| Compound | Symmetry | Case | experimental value | Theory | Result |
|---|---|---|---|---|---|
| Ca(OH)2 | P-3m1 | - | C33 32.6 GPa (portlandite), C44 11.4 GPa (single crystal, Brillouin scattering), C66 36.3 GPa (single crystal, Brillouin scattering) | rev-vdW-DF2 | elastic stiffness c33 46.8 GPa; elastic stiffness c44 12.6 GPa; elastic stiffness c66 36.4 GPa |
| fluorite-type AuGa2 | - | - | - | r2SCAN+D4 | elastic stiffness c33 112 GPa; elastic stiffness c44 24.9 GPa; elastic stiffness c66 24.9 GPa |
| trippkeite CuAs2O4 | - | - | - | DFT-PBE | elastic stiffness c33 124 GPa; elastic stiffness c44 6.0 GPa; elastic stiffness c66 8.9 GPa |
| TaRuCo | P63/mmc | - | - | DFT-PBEsol | elastic stiffness c33 497.1 GPa; elastic stiffness c44 75.20 GPa; Poisson's ratio ν_H in the Hill approximation 0.323; longitudinal acoustic velocity (polycrystalline average) 5.565 km s⁻¹; transverse elastic wave velocity in the polycrystal 2.849 km s⁻¹; Debye temperature derived from elastic moduli 399.6 K |
| RuAgCo2Al4 | I4/mmm | - | - | DFT-PBEsol | elastic stiffness c33 227.9 GPa; elastic stiffness c44 113.2 GPa; Poisson's ratio ν_H in the Hill approximation 0.275; longitudinal acoustic velocity (polycrystalline average) 6.564 km s⁻¹; transverse elastic wave velocity in the polycrystal 3.657 km s⁻¹; Debye temperature derived from elastic moduli 518.8 K |
| alpha-spodumene (LiAlSi2O6) | - | - | - | BLYP | elastic stiffness c33 245 GPa; elastic stiffness c44 92.7 GPa; elastic stiffness c66 49.2 GPa |
| 4H-Si | - | - | Si (Fd-3m): Poisson's ratio 0.279; Si (cubic, Fd-3m): transverse speed of sound 5.3 km/s; Si (diamond structure, Fd-3m): longitudinal speed of sound 8433 m/s; Si (diamond, Fd-3m): Knoop hardness 1150 kgf/mm² (300 K) | DFT-r2SCAN | elastic stiffness c33 218.2 GPa; elastic stiffness c44 57.89 GPa; Poisson's ratio ν_H in the Hill approximation 0.214; Vickers hardness H_V from an empirical formula 10.39 GPa; longitudinal acoustic velocity (polycrystalline average) 9.033 km s⁻¹; transverse elastic wave velocity in the polycrystal 5.446 km s⁻¹ |
| TaVN | P-3m1 | - | - | DFT-PBEsol | elastic stiffness c33 413.7 GPa; elastic stiffness c44 98.63 GPa; Drude ħω_p (rms average over x, y and z) 4.943 eV; intraband plasma frequency ω_p (E ∥ ab) 4.869 eV; free-carrier plasma energy in the c direction 5.088 eV; bulk resistivity × MFP, directional mean 10.24 10⁻¹⁶ Ω m² |
| wurtzite GaN | P63mc | - | C33 387 GPa (wurtzite, 300 K), C44 105 GPa (single crystal, 300 K), C66 123 GPa (give or take 10) | DFT-PBE | elastic stiffness c33 357 GPa; elastic stiffness c44 89.4 GPa; elastic stiffness c66 106 GPa |
| TaNb5N6 | R32 | - | - | DFT-PBEsol | elastic stiffness c33 817.9 GPa; elastic stiffness c44 237.5 GPa; Poisson's ratio ν_H in the Hill approximation 0.224; longitudinal acoustic velocity (polycrystalline average) 8.284 km s⁻¹; transverse elastic wave velocity in the polycrystal 4.939 km s⁻¹; Debye temperature derived from elastic moduli 739.7 K |
| CO2 | P42/mnm | at 4 GPa | CO2 (Pa-3) at ambient pressure: Poisson's ratio 0.26 (80 K) | HSE06+D3 | elastic stiffness c33 39.20 GPa; elastic stiffness c44 16.73 GPa; Poisson's ratio ν_H in the Hill approximation 0.360 |
| Nb2Ru3Co | R-3m | - | - | DFT-PBEsol | elastic stiffness c33 458.6 GPa; elastic stiffness c44 104.6 GPa; Poisson's ratio ν_H in the Hill approximation 0.327; longitudinal acoustic velocity (polycrystalline average) 6.315 km s⁻¹; transverse elastic wave velocity in the polycrystal 3.199 km s⁻¹; Debye temperature derived from elastic moduli 438.5 K |